First-principles data

gray tin (Sn) by r2SCAN meta-GGA → constant-pressure heat capacity at room temperature 24.20 J/(mol K), entropy at 298.15 K 42.95 J/(mol K); vs measured: heat capacity 25.77 J/(mol K) (grey, 298.15 K), standard entropy 44.1 J/(mol K) (grey, 298 K)
Sc3CBi (space group Cmcm) by r2SCAN meta-GGA → E_hull 19 meV per atom, cohesive energy (E_coh) 5.14 eV per atom, D(E_F) 0.61 per eV per atom, bare linear specific-heat coefficient γ_b 7.25 mJ/(mol K²), volumetric mass density 5.98 g/cc, spin-orbit-corrected formation energy per atom -0.730 eV per atom
AgSn2As3 (space group Cc) by r²SCAN+rVV10 → E_hull 39 meV per atom, cohesive energy (E_coh) 3.24 eV per atom, D(E_F) 0.015 per eV per atom, bare linear specific-heat coefficient γ_b 0.24 mJ/(mol K²), volumetric mass density 5.77 g/cc, spin-orbit-corrected formation energy per atom -0.026 eV per atom
Zr2Ti2VN5 (110) (space group I4mm), film thickness 4.4 Å by PBEsol+DMFT → electronic heat capacity coefficient 20.90 mJ/(mol K²)
LaPt2Al (space group P63/mmc) by r2SCAN meta-GGA → E_hull 35 meV per atom, cohesive energy (E_coh) 5.92 eV per atom, D(E_F) 0.46 per eV per atom, bare linear specific-heat coefficient γ_b 4.36 mJ/(mol K²), volumetric mass density 11.08 g/cc, spin-orbit-corrected formation energy per atom -1.165 eV per atom
ScHf2N3 (space group P-3m1), element: Hf by a learned potential, harmonic, on a structure that the potential relaxed and DFT didn't → upper edge divided by lower edge of the lowest-frequency gap in the phonon spectrum computed with a machine-learning force field (1 without a gap) 1.05, MLIP zero-point energy E_ZPE 65.5 meV per atom, S_vib (298 K, MLIP) 114.0 J/(mol K), Hf-projected average phonon frequency ⟨ω⟩ (ML potential) 149 cm^-1, 1D u_rms (Hf, 298 K, ML potential) 0.048 angstrom
Y4MnIn (space group C2/m) by r2SCAN meta-GGA → E_hull 61 meV per atom, cohesive energy (E_coh) 3.89 eV per atom, D(E_F) 0.72 per eV per atom, bare linear specific-heat coefficient γ_b 10.20 mJ/(mol K²), volumetric mass density 5.18 g/cc
La3CdAlS7 (space group P63) by r2SCAN meta-GGA → constant-volume heat capacity at 50 K 82 J/(mol K), constant-volume heat capacity at 100 K 174 J/(mol K), constant-volume heat capacity at 200 K 251 J/(mol K), constant-volume heat capacity at 298 K 275 J/(mol K), constant-volume heat capacity at 600 K 293 J/(mol K), constant-volume heat capacity at 1000 K 296 J/(mol K)
SrNiCu3 (space group Cmcm) by r2SCAN meta-GGA → E_hull 97 meV per atom, cohesive energy (E_coh) 3.58 eV per atom, D(E_F) 0.44 per eV per atom, bare linear specific-heat coefficient γ_b 5.25 mJ/(mol K²), volumetric mass density 6.97 g/cc
TiNbNi2Si4 (space group P4mm) by r2SCAN meta-GGA → E_hull 69 meV per atom, cohesive energy (E_coh) 5.47 eV per atom, D(E_F) 0.41 per eV per atom, bare linear specific-heat coefficient γ_b 7.68 mJ/(mol K²), volumetric mass density 5.68 g/cc
stannite Cu2CdSnSe4 by r2SCAN meta-GGA → V(300 K) 24.78 A^3/atom, mass density at room temperature 5.65 g/cc, static bulk modulus 60 GPa, bulk modulus K at T = 0 K 59 GPa, bulk modulus K at room temperature 58 GPa, C_p(300 K) 193.6 J/(mol K); vs measured: volume 24.26 Å³/atom (diffraction), density 5.77 g/cm³ (tetragonal, calculated from lattice parameters, X-ray)
RhCu (space group P4/mmm) by PBEsol+DMFT → electronic heat capacity coefficient 12.736 mJ/(mol K²)
Pd7Au (space group Fm-3m) by r2SCAN meta-GGA → E_hull 5 meV per atom, cohesive energy (E_coh) 4.04 eV per atom, D(E_F) 1.23 per eV per atom, bare linear specific-heat coefficient γ_b 23.12 mJ/(mol K²), volumetric mass density 12.79 g/cc, spin-orbit-corrected formation energy per atom -0.027 eV per atom
La8NiIr5 (space group I-4) by r2SCAN meta-GGA → E_hull 12 meV per atom, cohesive energy (E_coh) 5.81 eV per atom, D(E_F) 0.52 per eV per atom, bare linear specific-heat coefficient γ_b 17.4 mJ/(mol K²), volumetric mass density 9.76 g/cc, spin-orbit-corrected formation energy per atom -0.648 eV per atom
Y11Mg9Pd4 (space group Cmmm) by r2SCAN meta-GGA → E_hull 0.0 meV per atom, cohesive energy (E_coh) 3.62 eV per atom, D(E_F) 0.88 per eV per atom, bare linear specific-heat coefficient γ_b 50.2 mJ/(mol K²), volumetric mass density 4.41 g/cc
YCu4ZnGa2 (space group R-3m) by r2SCAN meta-GGA → E_hull 101 meV per atom, cohesive energy (E_coh) 3.60 eV per atom, D(E_F) 0.38 per eV per atom, bare linear specific-heat coefficient γ_b 7.20 mJ/(mol K²), volumetric mass density 7.48 g/cc
Bi2O2(SO4) (space group C2/c) by r2SCAN meta-GGA → constant-volume heat capacity at 50 K 46.8 J/(mol K), constant-volume heat capacity at 100 K 89.1 J/(mol K), constant-volume heat capacity at 200 K 137.7 J/(mol K), constant-volume heat capacity at 298 K 164.7 J/(mol K), constant-volume heat capacity at 600 K 201.6 J/(mol K), constant-volume heat capacity at 1000 K 215.1 J/(mol K)
Ni3PtO2(BO3)2 (space group C2/m) by r²SCAN+U → entropy of lattice vibrations at 50 K 7 J/(mol K), entropy of lattice vibrations at 100 K 39 J/(mol K), entropy of lattice vibrations at 200 K 125 J/(mol K), entropy of lattice vibrations at 298 K 206 J/(mol K), entropy of lattice vibrations at 600 K 395 J/(mol K), entropy of lattice vibrations at 1000 K 557 J/(mol K)
Ba6Sr5Ca (space group Immm) by r2SCAN meta-GGA → E_hull 2 meV per atom, cohesive energy (E_coh) 1.96 eV per atom, D(E_F) 0.56 per eV per atom, bare linear specific-heat coefficient γ_b 15.8 mJ/(mol K²), volumetric mass density 2.97 g/cc
BaAu5Si2 (space group Pnma) by r2SCAN meta-GGA → E_hull 0.0 meV per atom, cohesive energy (E_coh) 4.00 eV per atom, D(E_F) 0.28 per eV per atom, bare linear specific-heat coefficient γ_b 5.28 mJ/(mol K²), volumetric mass density 11.68 g/cc, spin-orbit-corrected formation energy per atom -0.454 eV per atom
Te0.58As0.34Sb0.08 glass by r²SCAN+rVV10 (remark: a learned potential made the glass) → vibrational entropy at room temperature 5.71 k_B per atom, E_ZPE 19.9 meV per atom
FeRu3Al4 (space group I4/mmm) by r2SCAN meta-GGA → E_hull 35 meV per atom, cohesive energy (E_coh) 5.37 eV per atom, D(E_F) 0.30 per eV per atom, bare linear specific-heat coefficient γ_b 5.60 mJ/(mol K²), volumetric mass density 7.35 g/cc
MnHfSb2O8 (space group Cmmm) by r²SCAN+U → constant-volume heat capacity at 50 K 29 J/(mol K), constant-volume heat capacity at 100 K 88 J/(mol K), constant-volume heat capacity at 200 K 175 J/(mol K), constant-volume heat capacity at 298 K 224 J/(mol K), constant-volume heat capacity at 600 K 276 J/(mol K), constant-volume heat capacity at 1000 K 290 J/(mol K)
Zn2VSe4 (space group I-4), +2.4% biaxial strain in the (001) plane by PBEsol+DMFT → electronic heat capacity coefficient 27.258 mJ/(mol K²)
BiPd2Te2 (space group P63/mmc) by r²SCAN+rVV10 → E_hull 30 meV per atom, cohesive energy (E_coh) 3.63 eV per atom, D(E_F) 0.48 per eV per atom, bare linear specific-heat coefficient γ_b 5.70 mJ/(mol K²), volumetric mass density 9.44 g/cc, spin-orbit-corrected formation energy per atom -0.311 eV per atom
ScCuSn (space group P63mc) by r2SCAN meta-GGA → E_hull 18 meV per atom, cohesive energy (E_coh) 4.32 eV per atom, D(E_F) 0.15 per eV per atom, bare linear specific-heat coefficient γ_b 1.05 mJ/(mol K²), volumetric mass density 6.59 g/cc, spin-orbit-corrected formation energy per atom -0.589 eV per atom
Ta6MnAl6 (space group R-3m) by r2SCAN meta-GGA → E_hull 8 meV per atom, cohesive energy (E_coh) 5.91 eV per atom, D(E_F) 0.37 per eV per atom, bare linear specific-heat coefficient γ_b 11.2 mJ/(mol K²), volumetric mass density 10.46 g/cc, spin-orbit-corrected formation energy per atom -0.336 eV per atom
Y2Au3In (space group Fmmm) by r2SCAN meta-GGA → E_hull 92 meV per atom, cohesive energy (E_coh) 4.29 eV per atom, D(E_F) 0.49 per eV per atom, bare linear specific-heat coefficient γ_b 6.90 mJ/(mol K²), volumetric mass density 11.08 g/cc, spin-orbit-corrected formation energy per atom -0.828 eV per atom
Mn4Ni15Zn (space group P4/mmm) by r2SCAN meta-GGA → E_hull 5 meV per atom, cohesive energy (E_coh) 4.39 eV per atom, D(E_F) 0.51 per eV per atom, bare linear specific-heat coefficient γ_b 24.0 mJ/(mol K²), volumetric mass density 8.69 g/cc
bixbyite-type Sm2O3 by r2SCAN meta-GGA → constant-volume heat capacity at 50 K 19.0 J/(mol K), constant-volume heat capacity at 100 K 47.5 J/(mol K), constant-volume heat capacity at 200 K 86.0 J/(mol K), constant-volume heat capacity at 298 K 103.5 J/(mol K), constant-volume heat capacity at 600 K 118.5 J/(mol K), constant-volume heat capacity at 1000 K 122.5 J/(mol K); vs measured: heat capacity 114 J/(mol K) (Mn2O3 type, 298 K)
Zr5ZnSb3 (space group P63/mcm) by r2SCAN meta-GGA → entropy of lattice vibrations at 50 K 26.1 J/(mol K), entropy of lattice vibrations at 100 K 101.7 J/(mol K), entropy of lattice vibrations at 200 K 225.9 J/(mol K), entropy of lattice vibrations at 298 K 308.7 J/(mol K), entropy of lattice vibrations at 600 K 461.7 J/(mol K), entropy of lattice vibrations at 1000 K 575.1 J/(mol K)
TiSnPtSe6 (space group P312), under 3 GPa by PBEsol+DMFT → electronic heat capacity coefficient 2.097 mJ/(mol K²)